r²SCAN gives O₂₄Ti₇Zr₅ [#7] a conduction-band density-of-states effective mass of 8.8 m₀, a conduction-band effective DOS at room temperature of 6.5e+20 cm⁻³, an energy separation to the next conduction band of 0.00 eV, a hole effective mass of 6.4 m₀, a hole density-of-states effective mass of 7.5 m₀ and a 300 K effective density of valence-band states N_V of 5.2e+20 cm⁻³.
r2SCAN+rVV10 gives K2PbMgCl6 [P21/c] a mean atoms-in-molecules (AIM) charge on K of 0.87 e, a mean atoms-in-molecules (AIM) charge on Pb of 1.33 e, a mean atoms-in-molecules (AIM) charge on Mg of 1.74 e and a mean atoms-in-molecules (AIM) charge on Cl of -0.80 e.
MACE-MPA-0 (machine-learned potential) gives Mg₆O₈Pb [#225] (remark: without LO-TO splitting) an ω_max(Γ) of 565 cm-1.
r²SCAN predicts that IrMoSr [#129] has an electron-phonon resistivity at 300 K of 33.2 μΩ·cm.
PET-OMAD-S (machine-learned potential) gives Ge₅Pb₂Si₃ [#160] a K_0 of 55 GPa.
r2SCAN+rVV10 predicts that Ba2SrI6 [P-62m] has a root-mean-square displacement of Ba along one axis at 298 K of 0.132 Å, a root-mean-square displacement of Sr along one axis at 298 K of 0.153 Å and a root-mean-square displacement of I along one axis at 298 K of 0.141 Å.
r²SCAN predicts that In₃Mg₄Pd [#123] has a K_0 of 55 GPa.
r²SCAN gives Mg₆ScZn₆ [#71] a number of interstitial electrons per formula unit of 0.55.
DD-RSH-CAM predicts that an As vacancy in AsCdPSi [#9] has a (-1/0) acceptor level above the valence band of 0.76 eV and a (-1/0) acceptor level below the conduction band of 1.08 eV.
MS-B86bl predicts that Ga5Al3N4As4 [R3m] has a density of states within about 0.4 eV of the Fermi energy of 0.064 states/eV per atom.
In experiments on TiAu (Pm-3m), the volume is 17.23 Å³/atom (diffraction). GGA-PBEsol predicts that B19 TiAu [Pmma] has a volume per atom of 16.2 Å^3/atom.
r²SCAN gives Be₃Ni [#71] a net magnetization of 0.00 μB/atom.
r2SCAN with HSE06 band edges predicts that the interface between Zr and amorphous Al₂O₃ (remark: a learned potential made the glass; doubtful) has a φ_Bp of 4.708 eV.
HSE12 predicts that Ca₂Ga₃LaPdPt₂ [#38] (at 6 gigapascals) has a volume per atom of 19.4 Å^3/atom.
r²SCAN predicts that Nb2CoAs [P21/m] has a mean atoms-in-molecules (AIM) charge on Nb of 1.09 e, a mean atoms-in-molecules (AIM) charge on Co of -0.94 e and a mean atoms-in-molecules (AIM) charge on As of -1.25 e.
r2SCAN+rVV10 gives beta-K₂Te₂ a K/μ of 2.04, a longitudinal elastic wave velocity (v_l) of 2.70 km/s, a transverse acoustic velocity of 1.47 km/s, an average elastic wave velocity v_m of 1.64 km/s, a Debye temperature T_D of 142 K and a minimum lattice thermal conductivity of 0.27 W m⁻¹ K⁻¹.